Computed values

coesite (SiO2) (C2/c) by DD-r²SCANH => calculated direct band gap 10.45 eV; vs experimental value: SiO2 (P42/mnm): optical gap 8.75 eV (single crystal, 290 K, optical absorption threshold)
LaCuOTe (lanthanum copper oxytelluride) (P4/nmm, no. 129) by GGA-PBEsol => length of lattice vector a 4.134 Å, cell length c 9.175 Å; vs experimental value: a = 4.181, c = 9.342 Å (Rietveld refinement of powder diffraction)
Cs2KGdF6 (I4/m) by r²SCAN => E_hull 0.0 meV per atom, cohesive energy 4.70 eV per atom, mass density 4.46 g/cm3
Y2PoS2 (P-3m1) by r²SCAN shifted to the HSE06 gap+SOC => calculated E_onset − Eg 0.66 eV, direct optical absorption onset E_onset at 10 μm⁻¹ 2.62 eV, absorption coefficient at 589 nm from direct transitions 0.00 per μm, theoretical maximum power conversion efficiency of a 0.5 μm thick solar cell from direct absorption 11.7 %
MnIn₂Cl₄ (manganese indium chloride) (Pbam, no. 55) by r²SCAN+U+rVV10 => E_hull 8 meV per atom, mass density 3.85 g/cm3
intermetallic LiScPtAl (F4̄3m, no. 216) by r²SCAN => intensity reflection coefficient at 450 nm 49 %, intensity reflection coefficient at 550 nm 52 %, intensity reflection coefficient at 633 nm 36 %, intensity reflection coefficient at 650 nm 33 %
rutile SnO2 (P42/mnm), N on O's site next to Zn on Sn's site by HSE06 => complex binding energy for (N_O-Zn_Sn)⁺² from N_O⁺² + Zn_Sn⁰ (> 0 is attractive) 5.33 eV, complex binding energy for (N_O-Zn_Sn)⁰ from N_O⁰ + Zn_Sn⁰ (> 0 is attractive) 2.25 eV, complex binding energy for (N_O-Zn_Sn)⁻² from N_O⁰ + Zn_Sn⁻² (> 0 is attractive) -0.01 eV
Tl₂RhW₃O₁₂ (thallium rhodium tungsten oxide) (C2/m, no. 12) by r²SCAN => magnetic moment 0.06 μB/atom
intermetallic Mn₅Ni (P6̄2m, no. 189) by r²SCAN => C33 551.8 GPa, C44 121.1 GPa, polycrystalline Poisson's ratio ν (Hill average) 0.337, polycrystalline P-wave velocity 7.095 km/s, polycrystalline shear wave velocity 3.514 km/s, Debye temperature from elastic constants 538.9 K
intermetallic Sr₆Mg₂In (Fmmm, no. 69) by r²SCAN (remark: metallic, and in good metals electrons carry most of the heat) => B/G 1.52, longitudinal acoustic velocity 3.33 km/s, shear wave velocity 1.97 km/s, average elastic wave velocity vm 2.18 km/s, Debye temperature 187 K, minimum lattice thermal conductivity κ_min 0.33 W/m-K
chalcopyrite CdSnP2 (I-42d) by r²SCAN => magnetic moment 0.00 μB/atom
Ga8TeSe4S3 (P3m1), -2.4% biaxial strain in the (0001) plane, other dimensions held by HSE06+D3 => avg. NN distance rNN 2.403 Å, distance from tellurium to the closest atom in its first coordination shell 2.557 Å, maximum distance from Te to its first-shell neighbors 2.557 Å
Cu₂SO₃ (P2₁/c, no. 14) by r²SCAN => length of lattice vector a 4.244 Å, b lattice parameter 7.283 Å, cell length c 9.475 Å, mass density 5.022 g/cm3, avg. NN distance rNN 1.708 Å, angle between the a and c axes of the conventional cell 110.7 degrees
Al2SeO6 (Pnnm), at 600 K by r²SCAN => cubic force at classical thermal amplitudes (% of harmonic) 14, four-phonon percentage of the total scattering rate of heat-carrying phonons 4, off-diagonal contribution to lattice thermal conductivity in percent 6
CdTlSb (cadmium thallium antimonide) (Pnma, no. 62) by r²SCAN+rVV10 => real part of the dielectric function at 633 nm 22, imaginary part of the dielectric constant at a wavelength of 633 nm 29
intermetallic BaLaMg₂Rh (P4/mmm, no. 123) by r²SCAN => shear modulus 21.7 GPa, E-modulus 55.2 GPa, Poisson's ratio 0.27, mass density 4.66 g/cm3, bulk modulus (K) 37.7 GPa, elastic anisotropy (universal index) 1.7